[DFT (PBE)] NaAlTe2 (space group I4/mcm): density = 4.27 g/cm³, cohesive energy = 3.01 eV/atom
[r2SCAN meta-GGA] LaCrIrO6 (space group P312): formation energy = -2.12 eV per atom
[vdW-DF-C09] WMoO6 (space group Pm), 2D sheet, 1 layer: cleavage energy = 0.47 J/m²
[HSE06@PBE] SnZnSe2, sheet: calculated smallest direct gap = 2.683 eV
[DFT (PBEsol)] Zn3CdS4 (space group P-43m): shear modulus (Hill average) = 27.87 GPa, Young's modulus (Hill average) = 74.27 GPa, highest zone-centre vibration of the computed cell = 319.2 cm⁻¹, energy of mixing from ZnS and CdS in the F-43m structure = 15.32 meV/atom, Poisson's ratio (Hill average) = 0.333, longitudinal speed of sound in a polycrystal = 5.016 km/s
[r2SCAN meta-GGA] KH3F4 (space group R-3c): formation energy = -2.08 eV per atom [experimental value: formation enthalpy -1577 kJ/mol (298.15 K, National Bureau of Standards evaluated thermochemical data)]
[SevenNet-0 (machine-learned potential)] AlBN2 (space group R3m): volume = 8.2 Å³ per atom
[vdW-DF-cx] AlB2-type vanadium diboride (space group P6/mmm): volume = 7.8 Å³ per atom [experimental value: volume 7.93 Å³/atom (295 K, diffraction)]